Values from experiment

Te2Rh (Pa-3, Z = 4, diffraction) | measured | conventional cell volume 267 Å³
CsPb2Br5 (I4/mcm, Z = 4, powder XRD) | measured | conventional cell volume 1090 Å³
TbFe6Ge6 (Cmcm, Z = 4, diffraction) | measured | conventional cell volume 738 Å³
TiCoGe (Fe2P type, hexagonal, P-62m, 9 atoms per cell, X-ray diffraction) | measured | conventional cell volume 125 Å³
FeO (rock salt, Fm-3m, Z = 4, 299 K) | measured | conventional cell volume 79 Å³
CsAgBr2 (Cmcm, 16 atoms per cell, diffraction) | measured | conventional cell volume 542 Å³
Co (fcc (β), Fm-3m, 4 atoms per cell, 293 K) | measured | conventional cell volume 45 Å³
Rb2LiVS4 (Fddd, Z = 8, diffraction) | measured | conventional cell volume 1760 Å³
Sc2O3 (cubic, Ia-3, 80 atoms per cell, X-ray diffraction) | measured | conventional cell volume 953 Å³
Bi2CuO4 (P4/ncc, Z = 4, single crystal, powder X-ray diffraction with LaB6 standard) | measured | conventional cell volume 420 Å³
Zn2SnO4 (spinel, Fd-3m, Z = 8) | measured | conventional cell volume 651 Å³
HoH2ClO2 (P21/m, Z = 2, 140 K, diffraction) | measured | conventional cell volume 142 Å³
LiNH2 (I-4, Z = 8, 295 K, synchrotron X-ray powder diffraction) | measured | conventional cell volume 260 Å³
BaCu2SnS4 (P3121, 24 atoms per cell, single crystal, 296 K, single-crystal X-ray diffraction) | measured | conventional cell volume 552 Å³
Rb2MoSeO6 (Pnma, Z = 4, diffraction) | measured | conventional cell volume 696 Å³
GeS2 (P21/c, 48 atoms per cell, diffraction) | measured | conventional cell volume 1240 Å³
C10H14CoN4O8 (P-1, 37 atoms per cell, 100 K, diffraction) | measured | conventional cell volume 351 Å³
ZnAl2O4 (spinel, Fd-3m, 56 atoms per cell, quenched from 1473 K, X-ray diffraction) | measured | conventional cell volume 529 Å³
Ca2AsH4F13 (P4322, 80 atoms per cell, diffraction) | measured | conventional cell volume 896 Å³
Rb2ReCl6 (Fm-3m, 36 atoms per cell, 290 K, powder X-ray diffraction) | measured | conventional cell volume 992 Å³
LiCl (cF8, Fm-3m, 8 atoms per cell) | measured | conventional cell volume 135 Å³
Sr2FeMoO6 (tetragonal double perovskite, I4/m, 20 atoms per cell) | measured | conventional cell volume 245 Å³
YNiH3SO7 (Pnma, Z = 4, 293 K, diffraction) | measured | conventional cell volume 521 Å³
KBiO3 (KSbO3 type, Pn-3, Z = 12) | measured | conventional cell volume 1000 Å³
EuIn4Au (Cmcm, Z = 4, 296 K, diffraction) | measured | conventional cell volume 593 Å³
XeF2 (I4/mmm, 6 atoms per cell, single crystal, 100 K, single-crystal X-ray diffraction) | measured | conventional cell volume 124 Å³
LaCl (ZrBr type, R-3m, hexagonal axes, Z = 6, single crystal, X-ray diffraction) | measured | conventional cell volume 402 Å³
NbN (Fm-3m, 8 atoms per cell, diffraction) | measured | conventional cell volume 84 Å³
Mn0.25NbS2 (alloy, hexagonal, P63/mmc, 26 atoms per cell, X-ray diffraction) | measured | conventional cell volume 477 Å³
C8H12Cl6N6O2Sn (P-1, Z = 1, 295 K, diffraction) | measured | conventional cell volume 439 Å³